Simulation summary

With r²SCAN, we obtain for Hf3O3N2 (Cmc21) a mean Bader basin volume (Hf) of 10.9 Å³, a mean Bader basin volume (O) of 14.8 Å³ and a mean Bader basin volume (N) of 17.4 Å³.

With HSE06, we obtain for an oxygen antisite on the nitrogen site in Hf2Si2N2O5 glass (arithmetic mean over sites, Fermi level at EV, with respect to molecular O2 and molecular N2) (remark: this method failed its lab check in oxides; a learned potential made the glass) a formation energy (charge +1) of -5.07 eV and a formation energy (charge -1) of 2.14 eV.

Calculations on NaPtVO5 (C2/c, no. 15) with r²SCAN yield a volume of 12.3 Å³/atom.

Calculations on BaCu2CrS4 (I222, no. 23) with r²SCAN yield a Neel temperature of 5.5 K, a mean field temperature of 9.8 K, a Curie Weiss temperature of -2.3 K, a magnon bandwidth of 3.0 meV, a fastest magnon speed of 1.6 km/s and a slowest magnon speed of 0.73 km/s.

Calculations on Tm3P2 (P-3m1, no. 164) with r2SCAN+rVV10 yield a bulk modulus of 72 GPa.

Calculations on holes in Sr6N2Te3 (I4/mmm, no. 139) with HSE06+SOC yield a Seebeck coefficient at 600 K (doping 1e+18 per cm³) of 701 μV/K, a Seebeck coefficient at 600 K (doping 1e+19 per cm³) of 503 μV/K, a Seebeck coefficient at 600 K (doping 1e+20 per cm³) of 310 μV/K and a Seebeck coefficient at 600 K (doping 1e+21 per cm³) of 142 μV/K.

Calculations on Ba4LaRu3O12 (C2/m, no. 12) with r²SCAN yield a nearest neighbours (Ru–O) of 1.91 Å, a nearest neighbours (La–O) of 2.34 Å and a nearest neighbours (Ba–O) of 2.70 Å.

Calculations on Mg2NbPt3 (P4/mmm, no. 123) with r²SCAN yield a permittivity at 633 nm (ε1) of -11 and a permittivity at 633 nm (ε2) of 19.

With PBEsol, we obtain for ZnGeTeO6 (P312, no. 149) (remark: without LO-TO splitting) a highest zone-center phonon frequency of 678 cm-1.

With r2SCAN+SOC, we obtain for Bi4MgTe7 (P-3m1, no. 164) a valence spin splitting of 0.00 meV, a valence spin splitting coefficient α of 0.00 eV Å, a conduction spin splitting of 0.00 meV and a conduction spin splitting coefficient α of 0.00 eV Å.

With r2SCANh, we obtain for Pb2VO2(SeO3)2Cl (P21, no. 4) a formation energy of -1.46 eV/atom.

Calculations on Mg6Cd2Zn4Te3S9 (Pm, no. 6) with HSE06 yield an onset of strong absorption (10 per μm) of 3.848 eV, a reflectance at 589 nm of 17.89 %, a refractive index at 589 nm of 2.465, an extinction coefficient at 589 nm of 0.043, a refractive index at 193 nm of 2.753 and an extinction coefficient at 193 nm of 1.798.

Calculations on C2GeSi9 (P3m1, no. 156) with GFN1-xTB (tight binding) yield a lowest optical phonon at the zone centre (negative if imaginary) of 55.08 cm⁻¹.

Calculations on Al2S3 (R-3, no. 148) with PET-OMAD-S+D3(BJ) (machine-learned potential) yield a volume of 16.9 Å³/atom.

With r2SCAN+rVV10, we obtain for CsMgSbTe3 (P21/m, no. 11) an energy above hull of 18 meV/atom, a cohesive energy of 2.93 eV/atom, a density of 4.70 g/cm³ and a formation energy with spin-orbit coupling of -0.769 eV/atom.

Calculations on Ho3ReO7 (C2221, no. 20) with r²SCAN yield a mean electron effective mass of 3.70 m_e.

With r2SCAN+U, we obtain for ZnFeGaO4 (Imma, no. 74) an electron density of states mass of 3.5 m_e, an effective density of conduction states at 300 K of 1.6e+20 per cm³, a distance to the next conduction band of its spin of 0.32 eV, a hole mass of 2.2 m_e, a hole density of states mass of 7.1 m_e and an effective density of valence states at 300 K of 4.8e+20 per cm³.

With HSE06, we obtain for Li2UNbO6 (P21/c, no. 14) a sizes of the largest moments within atomic spheres (U) of 0.89 μB.

Calculations on interstitial sodium in Zn3Mo2O9 (P21/m, no. 11) with r2SCAN, against HSE06's band edges yield a defect's donor level, below the conduction-band bottom of 1.27 eV and a defect's deepest level, from the nearer band edge of 1.27 eV.

Calculations on 8H-Ba2CrTaO6 with r²SCAN yield a shear modulus of 94 GPa and a Young's modulus of 235 GPa.

Calculations on CaTiPt2Ge (I-4m2) with HSE06 yield a density of states within about 0.2 eV of the Fermi level of 0.574 states/eV per atom, a shear modulus (Hill average) of 25.18 GPa, a Young's modulus (Hill average) of 70.80 GPa, an elastic constant C11 of 130.7 GPa, an elastic constant C12 of 116.7 GPa and an elastic constant C13 of 114.5 GPa.

Calculations on Fe2NiPt8 (C2/m, no. 12) with r2SCAN+SOC yield a spin magnetisation of 0.75 T.

With r²SCAN, we obtain for Ca7Ag3N2 (Cmmm, no. 65) an elastic constant (C44) of 13.1 GPa, an elastic constant (C55) of 20.8 GPa and an elastic constant (C66) of 25.2 GPa.

With r2SCAN+SOC, we obtain for holes in Ba2LaInO5 (Cmc21) a highest power factor over relaxation time (300 K) of 7.3 ×10¹⁰ W/(m K² s), a highest power factor over relaxation time (600 K) of 11 ×10¹⁰ W/(m K² s) and a highest power factor over relaxation time (900 K) of 12 ×10¹⁰ W/(m K² s).

Calculations on Na3GdBr3Cl3 (R3, no. 146) with r2SCAN+rVV10 yield an energy above hull of 31 meV/atom, a cohesive energy of 3.73 eV/atom and a density of 3.42 g/cm³.

With r2SCAN+rVV10, we obtain for TlNiNpSe3 (P21/m, no. 11) a mean Bader basin volume (Tl) of 30.0 Å³, a mean Bader basin volume (Ni) of 13.3 Å³, a mean Bader basin volume (Np) of 20.8 Å³ and a mean Bader basin volume (Se) of 31.6 Å³.

Calculations on h-BN (P63/mmc, no. 194) (shear strain of +3% between the [1-100] and [0001] directions) with vdW-DF3-opt2 (remark: doubtful: the differences between the cells may be largely numerical noise or rounding; without LO-TO splitting) yield a highest zone-center phonon frequency of 1348 cm-1. When unstrained BN (hexagonal, AA' stacking, P63/mmc) is measured, the highest zone-centre phonon is 1366 cm⁻¹ (Raman spectroscopy).

With PBEsol, we obtain for MgAgAlSe3 (Cm, no. 8) (uniaxially strained by -3% along [010], zero transverse strain) a mean electron effective mass of 0.14 m_e.

Calculations on FeAl (Imma, no. 74) (+3% equibiaxial strain in (001)) with WC yield a net magnetic moment of 0.97 μB/atom.

With r2SCAN+SOC, we obtain for holes in epsilon-Bi2O3 (Pccn) a highest power factor over relaxation time (with a coefficient of at least 100 microvolt per K, 300 K) of 5.5 ×10¹⁰ W/(m K² s).

Calculations on Pt3Te2 (R32, no. 155) (-0.75% equibiaxial strain in (11-20)) with PBEsol yield a computed band gap of 0.00 eV.

With r2SCAN+U, we obtain for Li4CrF6 (P21/c) a computed least direct gap of 2.53 eV.